Computed values

Mo2NbTi (space group Fm-3m)
functional: MACE-MPA-0 (machine-learned potential)
remark: without LO-TO splitting
highest zone-center phonon frequency: 239 cm-1

Nowotny–Juza ZnLiN, 15 GPa
functional: PET-MAD-S 1.6 (machine-learned potential)
remark: without LO-TO splitting
highest zone-center phonon frequency: 558 cm-1

B1 AlN
functional: PBE
remark: without LO-TO splitting
highest zone-center phonon frequency: 452 cm-1
experimental value: AlN (F-43m): highest zone-centre phonon 646 cm⁻¹ (film, infrared spectroscopic ellipsometry)

Ti3NbN4 (space group Cmmm)
functional: MACE-MPA-0 (machine-learned potential)
remark: without LO-TO splitting
highest zone-center phonon frequency: 585 cm-1

Mg3NF3 (space group Pm-3m), biaxially strained by +2.4% in the (111) plane
functional: PBE
remark: without LO-TO splitting
highest zone-center phonon frequency: 542 cm-1

MgTiO5PF (space group P2_12_12_1)
functional: r2SCAN
remark: without LO-TO splitting
highest zone-center phonon frequency: 1098 cm-1

ScOCl (space group Pmmn)
functional: r²SCAN+rVV10
remark: without LO-TO splitting
highest zone-center phonon frequency: 593 cm-1

SrSb (space group P-62m)
functional: PBEsol
remark: without LO-TO splitting
highest zone-center phonon frequency: 139 cm-1

AlBNP (space group P3m1), -1.5% uniaxial strain along [1-100]
functional: PBE
remark: without LO-TO splitting
highest zone-center phonon frequency: 832 cm-1

PtNa2Cl6 (space group P2_1/c)
functional: r²SCAN+rVV10
remark: without LO-TO splitting
highest zone-center phonon frequency: 339 cm-1

B2 LaMg, uniaxial strain ε = +2% along [001]
functional: LDA
remark: without LO-TO splitting
highest zone-center phonon frequency: 208 cm-1

HfTiCN (space group P3m1)
functional: MACE-MPA-0 (machine-learned potential)
remark: without LO-TO splitting
highest zone-center phonon frequency: 629 cm-1

Al2NP (space group P3m1)
functional: r2SCAN
remark: without LO-TO splitting
highest zone-center phonon frequency: 665 cm-1

half-Heusler NiTiSi
functional: PBEsol
remark: without LO-TO splitting
highest zone-center phonon frequency: 343 cm-1

LaBiSb2O8 (space group C2)
functional: r2SCAN
remark: without LO-TO splitting
highest zone-center phonon frequency: 696 cm-1

Cs2GeH6 (space group Fm-3m)
functional: PET-MAD-S 1.6+D3(BJ) (machine-learned potential)
remark: without LO-TO splitting
highest zone-center phonon frequency: 1803 cm-1